Calculated properties

When monoclinic La2OCl3 (No. 12) is calculated with r2SCAN+rVV10, the mean Bader basin volume (La) is 21.4 Å³, the mean Bader basin volume (O) is 14.4 Å³ and the mean Bader basin volume (Cl) is 30.7 Å³. We ran r²SCAN on tetragonal MoTaN (No. 129) and found that its mean phonon frequency (Ta) is 149 cm-1, its mean phonon frequency (Mo) is 232 cm-1 and its mean phonon frequency (N) is 532 cm-1. We ran r2SCAN shifted to the HSE06 gap on monoclinic WSrN3 (No. 12) and found that its computed onset above band gap is 0.12 eV, its onset of direct absorption at 10 per μm is 2.36 eV, its direct absorption at 589 nm is 0.00 per μm and its efficiency of an ideal solar cell 0.5 μm thick by direct absorption is 15.3 %. When the (10-13) surface of HfTiAl (P63/mmc) is calculated with PBEsol, the surface energy is 2.10 J/m2. We ran r²SCAN on Ba3MgPt2O9 (P63/mmc) (at 600 K) and found that its frequency below which heat is carried in 100 nm grains (50%) is 53 cm-1 and its frequency below which heat is carried in 100 nm grains (90%) is 169 cm-1. We ran r²SCAN on orthorhombic Sc4S3 (No. 65) and found that its shear modulus is 54.2 GPa, its Young's modulus is 136 GPa, its Poisson ratio is 0.26, its density is 3.42 g/cm³, its hydrostatic bulk modulus is 92.9 GPa and its universal anisotropy index is 0.45. When LaHfP2 (R-3m) is calculated with r2SCAN-L, the volume is 21.9 Å³/atom. We ran a hydrogen-like model (on r2SCAN's band mass) on the silver interstitial (Ag_i) in monoclinic TaSnO3 (No. 5) (remark: a hydrogen-like estimate) and found that its defect's donor level, below the conduction-band bottom is 0.00 eV and its defect's deepest level, from the nearer band edge is 0.01 eV. We ran HSE06 on orthorhombic MgBaF4 (No. 36) and found that its computed least direct gap is 9.33 eV. When it is measured, the optical gap is 9.5 eV (absorption onset from transmission and excitation spectra). When tetragonal CO2 (No. 136) (temperature: 300, bands: hse06, carriers: electrons, doping: 19) is calculated with strained cells' levels (r2SCAN, without spin-orbit coupling), the electrons' deformation potential is 1.2 eV. We ran r²SCAN on orthorhombic PtCaP (No. 26) and found that its volume is 19.7 Å³/atom. When trigonal MgTlNaBr6 (No. 163) is calculated with r2SCAN+rVV10, the field gradient Vzz (Mg) is -0.023 ×10²¹ V/m², the field gradient's asymmetry (Mg) is 0.00, the quadrupole coupling size (Mg) is 0.110 MHz, the highest NQR line (Mg) is 0.033 MHz, the field gradient Vzz (Br) is 24.5 ×10²¹ V/m² and the field gradient's asymmetry (Br) is 0.90.